SrGa₄ [I4/mmm, tetragonal] | revPBE+SOC | computed bandgap 0.00 eV
BeCdZnTe3 [P3m1] | HSE06@PBE | computed bandgap 2.07 eV
LiH4BO4 [I-4] | HSE06 | computed bandgap 7.09 eV
Rb₃Ta₃O₆(BO₃)₂ [P-62m, hexagonal] | PBE | computed bandgap 2.67 eV
strontium thiogallate [I-4, tetragonal] | HSE06 | computed bandgap 4.00 eV [measured: SrGa2S4 (orthorhombic, Fddd): band gap = 4.4 eV]
B1 rubidium bromide | HSE06@PBE | computed bandgap 5.47 eV [measured: band gap = 7.2 eV]
MnInCl₃ [Pm-3m, cubic] | r2SCAN+U | computed bandgap 3.91 eV
KInTe2 [I4/mcm] | r2SCAN+rVV10 | computed bandgap 1.31 eV